Computed values

compound  symmetry  system  measured  method  result
TiAlSi (titanium aluminum silicide)  P3₂12  -  -  PET-OMat-S (machine-learned potential)  wavenumber of the lowest-lying optical phonon at the Brillouin zone centre (negative if imaginary) 70.29 1/cm
intermetallic LaScIn  P4/nmm  -  -  PET-OMAD-S (machine-learned potential)  cell volume per atom 28.7 A^3/atom
In4GeAs2Te  I-42m  -  -  hybrid DFT (HSE06)  theoretical Eg 0.33 eV
intermetallic Zr₂TiIr₂  Immm  -  -  DFT (r2SCAN)  4d-projected electron count per Zr site in the occupied bands 3.0; occupied Zr 4d band center relative to the Fermi level -2.33 eV; 3d-projected electron count per Ti site in the occupied bands 2.9; occupied Ti 3d band center relative to the Fermi level -2.17 eV; 5d-projected electron count per Ir site in the occupied bands 7.9; occupied Ir 5d band center relative to the Fermi level -3.44 eV
Cu₂InIrO₆ (copper indium iridium oxide)  C2/c  -  -  r2SCAN+U  shortest Ir–O bond length 1.88 Å; shortest Cu–O bond length 1.89 Å; shortest In–O bond length 2.16 Å
MgCuP (magnesium copper phosphide)  Pnma  (210) face, terminated by P over Mg, from the bulk band edges  -  DFT (r2SCAN)  surface electron affinity 3.81 eV
tin antimonide  Cmcm  -  -  r2SCAN+rVV10  density of states at the Fermi level 0.35 per eV per atom
Zn₂Mo₃O₈ (zinc molybdenum oxide)  P6₃mc  -  a = 5.759, c = 9.903 Å (diffraction)  PBE+U  lattice parameter a 5.830 Å; unit cell dimension c 10.034 Å